## NbCo4Ga [F-43m]
r²SCAN results
lowest optical phonon at the zone centre (negative if imaginary): -50.62 cm⁻¹

## ordered NiSe0.5S0.5 [Cmm2, No. 35], at 300 K
r²SCAN results
cubic forces at classical thermal displacements percent of harmonic: 26
four phonon percent of heat carrying phonons scattering: 7
tunnelling percent of conductivity: 4

## CaKPSe4 [P21/m, No. 11]
r2SCAN+rVV10 results
energy above hull: 3 meV/atom
cohesive energy: 3.63 eV/atom
density: 3.63 g/cm³

## Ga3Sr3N5 [P-1, No. 2], V_Ga^0 (site 1 of 3), 44-atom cell
HSE06 results
mean outward shift of the defect site's first shell of neighbours: 0.192 Å
largest shift of a host atom: 0.383 Å

## PtSeTe [P-3m1], -2.25% uniaxial strain along [1-100]
rVV10 results
density of states within about 0.2 eV of the Fermi level: 0.420 states/eV per atom
energy relative to the unstrained cell: 3.813 meV/atom
uniaxial stress, positive in tension: -2.263 GPa

## TaHfO4 [P2/m, No. 10]
rev-vdW-DF2 results
formation energy: -2.94 eV/atom

## InSr [Fdd2, No. 43], V_Sr^0, site 16b at 0.1 0.33 0.76, Sr-rich
r²SCAN results
unrelaxed formation energy: 2.27 eV

## In2Sr3Si2 [Immm, No. 71]
r²SCAN results
reflectance (450 nm): 45 %
reflectance (550 nm): 43 %
reflectance (633 nm): 40 %
reflectance (650 nm): 40 %

## Li14P2O3N6 [P-3, No. 147], conduction electrons
HSE06+SOC results
highest power factor over relaxation time (300 K): 14 ×10¹⁰ W/(m K² s)
highest power factor over relaxation time (600 K): 40 ×10¹⁰ W/(m K² s)
highest power factor over relaxation time (900 K): 59 ×10¹⁰ W/(m K² s)

## Fm-3m MgO (100) with a P4/mbm Mo3B2 (201) overlayer
r2SCAN+rVV10 results
remark: this method failed a lab check: work of separation
work of separation: 0.846 J/m²

## NaGeSbTe3 [P3m1, No. 156]
r2SCAN+rVV10 results
bulk modulus: 37 GPa

## R-niobium(V) oxide
r²SCAN results
gap slope with pressure: -16.9 meV/GPa
calculated gap slope with log volume: 2.62 eV
calculated least direct gap slope with log volume: -1.11 eV
hydrostatic bulk modulus: 155 GPa

## Pbcn MgNb2O6 (100) with a Pnma SrCO3 (001) overlayer
r2SCAN+rVV10 results
work of separation: 2.19 J/m²
shortest distance across: 2.13 Å
interface dipole: -1.24 eV

## GaZn3AgS5 [P1, No. 1]
HSE06 results
calculated least direct gap: 2.86 eV
calculated band gap with spin-orbit coupling: 2.86 eV

## La2ZnHfO6 [R-3]
MACE-MPA-0 (machine-learned potential) results
volume: 13.5 Å³/atom

## tungsten disulfide [P-6m2, No. 187]
r2SCAN+rVV10 results
hole mass (in the ab plane): 1.1 m_e
hole mass (along c): 0.64 m_e
experiment: WS2 (single-layer 2H, P63/mmc): hole mass = 0.45 m_e (monolayer, doped, 85 K, ARPES)